{"compound": "Ra3SrTe4", "space_group": "Cmmm", "method": "r²SCAN shifted to the HSE06 gap+SOC", "refractive index n along [100] at λ = 589 nm": 2.51, "real part of the refractive index for E ∥ b at 589 nm": 2.51, "real part of the refractive index for E ∥ c at 589 nm": 2.50}
{"compound": "NiSi2(110) on an InGaZnO4(11-20) substrate, lattice match 2", "method": "r²SCAN+rVV10 with HSE06 band edges", "remark": "this method failed a lab check: a barrier's change between two metals on one substrate", "Ec − EF at the interface [eV]": 0.0233, "EF − Ev at the interface [eV]": 2.96}
{"compound": "CeYNi2Bi2", "space_group": "P-4m2", "method": "r2SCAN", "total magnetic moment per atom [Bohr magnetons per atom]": 0.16}
{"compound": "CdInAsS", "space_group": "R3m", "method": "r2SCAN", "min. optical phonon freq. at Γ (imag. as negative) [cm-1]": 42.47}
{"compound": "Ag2Au7Al2", "space_group": "Imm2", "method": "r2SCAN", "real relative permittivity (n² − k²) at 633 nm": -17, "imaginary part of the dielectric constant at a wavelength of 633 nm": 12}
{"compound": "YCuMgSe3", "space_group": "P2_1/m", "system": "hole transport", "method": "r²SCAN+SOC", "remark": "The undoped crystal's own electrons and holes change the coefficient by 10 μV/K or more up to 10¹⁸ per cm³ at 900 K, and the second set's often at heavier doping and lower temperature too. Those values hang on the gap, and on giving electrons and holes the same relaxation time. r2SCAN usually makes a gap too narrow", "thermopower S with 1e+18 carriers/cm³ at 600 K [uV/K]": 640, "thermopower S with 1e+19 carriers/cm³ at 600 K [uV/K]": 442, "thermopower S with 1e+20 carriers/cm³ at 600 K [uV/K]": 244, "thermopower S with 1e+21 carriers/cm³ at 600 K [uV/K]": 52}
{"compound": "CsCaUI6", "space_group": "P-31c", "method": "r²SCAN+U", "shortest Ca–I distance [Å]": 3.14, "shortest U–I distance [Å]": 3.16, "shortest Cs–I distance [Å]": 3.87}
{"compound": "Ca3Au2Al4", "space_group": "C2/m", "method": "r2SCAN", "optical absorption per unit volume of a small spherical particle in water between 400 and 700 nm [μm²/μm³]": 23, "optical absorption per unit volume of a small spherical particle in water between 700 and 1350 nm [μm²/μm³]": 5.1}
{"compound": "Ag2Au5Zn", "space_group": "I4/mmm", "method": "r2SCAN", "DOS at the Fermi level (SOC included) [per eV per atom]": 0.30}
{"compound": "α-AlF3", "method": "PET-MAD-S 1.6 (machine-learned potential)", "volume per atom [Å^3/atom]": 10.7, "experiment": "volume 10.92 Å³/atom (diffraction)"}
{"compound": "Ba5V5O14", "space_group": "P-3m1", "system": "(01-11) surface, ending in Ba over Ba and O", "method": "r2SCAN", "workfunction [eV]": 1.98}
{"compound": "Li3W(PO4)2", "space_group": "C2/m", "method": "r²SCAN+U shifted to the HSE06 gap", "static refractive index n(0)": 1.81, "ε∞": 3.28, "589 nm refractive index": 1.84, "zero-frequency electronic birefringence Δn(0)": 0.024, "birefringence at a wavelength of 589 nm": 0.028, "Abbe number (νd)": 41}
{"compound": "L12 Ni3Mn", "method": "PBEsol", "min. optical phonon freq. at Γ (imag. as negative) [cm-1]": 221.2}
{"compound": "ScOsO4", "space_group": "I41md", "method": "r2SCAN", "volume per atom [Å^3/atom]": 11.4}
{"compound": "CdPt3O6", "space_group": "Cmmm", "method": "r2SCAN", "average phonon frequency of the Cd atoms [cm-1]": 135, "average phonon frequency of the Pt atoms [cm-1]": 189, "average phonon frequency of the O atoms [cm-1]": 521}
{"compound": "La4SiTe2S", "space_group": "P2/m", "method": "r²SCAN+rVV10", "colour parameter L*": 58, "a*": 1, "CIELAB b*": -4, "chroma in the CIE L*a*b* colour space": 4}
{"compound": "bilayer of AgCN2H3", "method": "r²SCAN+rVV10", "separation energy per unit area [J/m2]": 0.365, "shear stiffness per unit area [GPa/nm]": 16.6, "interlayer gap d_gap (nucleus to nucleus) [Å]": 1.790}
{"compound": "F-43m ZnS(110) on Pnma GeSe(001)", "method": "r²SCAN+rVV10 with HSE06 band edges", "valence band offset (film relative to the substrate) [eV]": -1.22, "conduction band offset (film relative to the substrate) [eV]": 0.85}
{"compound": "Zr3Al3C5", "space_group": "P6_3/mmc", "method": "r2SCAN", "number of 4d electrons per zirconium atom in filled states": 2.8, "number of 3p electrons per aluminum atom in filled states": 1.5, "number of 2p electrons per carbon atom in filled states": 3.6, "DOS-weighted average of E − EF over occupied C 2p states [eV]": -3.52}
{"compound": "Mn2SnS6", "space_group": "C2/m", "method": "HSE06", "calculated band gap [eV]": 1.00}
{"compound": "Rb2CoSe2", "space_group": "Ibam", "method": "r²SCAN+rVV10", "bulk modulus K [GPa]": 25}
{"compound": "Cd2Zn3S3Se2", "space_group": "Imm2", "method": "PBEsol", "remark": "doubtful", "ε(0)": 10.1}
{"compound": "cubic SnO2", "space_group": "Pa-3", "method": "ensemble Monte Carlo (on r²SCAN's valleys corrected by HSE06)", "electron drift velocity reduction from E_peak to 2E_peak [%]": 30, "electron peak velocity v_peak [10⁷ cm/s]": 2.85, "E-field to attain 90% of max. electron velocity [kV/cm]": 210, "Monte Carlo electron mobility along the field [cm² V⁻¹ s⁻¹]": 290, "field strength at which the electron drift velocity vd peaks [kV/cm]": 270, "average energy per electron in an electric field of 300 kV/cm [eV]": 1.044}
{"compound": "Pt(100) on Bi2OS2(001)", "method": "r²SCAN+rVV10", "shortest distance across the interface [Å]": 2.31, "interface dipole (ID) [eV]": 1.37}
{"compound": "Ni3Bi2S2", "space_group": "R-3m", "method": "r2SCAN", "reflectivity for light of wavelength 450 nm [%]": 56, "reflectivity for light of wavelength 550 nm [%]": 56, "reflectivity for light of wavelength 633 nm [%]": 55, "reflectivity for light of wavelength 650 nm [%]": 56}
{"compound": "Ag5VS4F2", "space_group": "Amm2", "system": "n-type carriers", "method": "HSE06+SOC", "thermopower S with 1e+18 carriers/cm³ at 600 K [uV/K]": -632, "thermopower S with 1e+19 carriers/cm³ at 600 K [uV/K]": -434, "thermopower S with 1e+20 carriers/cm³ at 600 K [uV/K]": -242, "thermopower S with 1e+21 carriers/cm³ at 600 K [uV/K]": -80}
{"compound": "MgAs2O6", "space_group": "P-31m", "method": "r2SCAN", "min. optical phonon freq. at Γ (imag. as negative) [cm-1]": 200.8, "average lattice thermal conductivity at 300 K [W/(m K)]": 20.21, "phonon thermal conductivity perpendicular to the c-axis at 300 K [W/(m K)]": 25.57, "phonon thermal conductivity along the c-axis at 300 K [W/(m K)]": 9.492, "direction-averaged lattice contribution to the thermal conductivity at 300 K with every element isotopically pure [W/(m K)]": 20.38}
{"compound": "RbPaF6", "space_group": "Cmme", "system": "hole transport", "method": "HSE06+SOC", "remark": "The holes are so heavy that they may hop rather than move in bands, which the calculation assumes", "maximum S²σ/τ at 300 K [×10¹⁰ W/(m K² s)]": 5.9, "maximum S²σ/τ at 600 K [×10¹⁰ W/(m K² s)]": 6.0, "maximum S²σ/τ at 900 K [×10¹⁰ W/(m K² s)]": 6.1}
{"compound": "Heusler Rh2CuSn", "space_group": "Fm-3m", "method": "r2SCAN", "ωp [eV]": 5.1, "root mean square electron velocity on the Fermi surface [×10⁶ m/s]": 0.60, "density of states at the Fermi level for both spins [per eV per atom]": 0.40, "electron-phonon coupling parameter λep": 0.10, "electron–phonon transport coupling constant λtr": 0.11, "λtr-weighted median phonon energy [meV]": 15}
{"compound": "HfZrCo2Zn", "space_group": "C2", "method": "HISS+SOC", "volume per atom [Å^3/atom]": 15.2}
{"compound": "Li3InN2", "space_group": "Ia-3", "method": "r2SCAN", "formation energy from the elements [eV atom⁻¹]": -0.45}
{"compound": "InSbSe", "space_group": "Cm", "system": "F on Se's site, site 2a at 0.89 0 0.22", "method": "r²SCAN+rVV10 with HSE06 band edges", "remark": "further charges may be stable", "PL FWHM (300 K, hole capture, initial charge -1) [eV]": 0.31}